According to r2SCAN, of the electrons alone, ordered Sn0.5Ge0.5Se in Pmc21 has a birefringence of 0.208 and a refractive index of 3.774.
According to DFT-PBEsol, cubic Laves phase HfW2 has a volume of 17.9 Å³ per atom. Measurements on HfW2 (Fd-3m) find a volume of 18.08 Å³/atom (diffraction).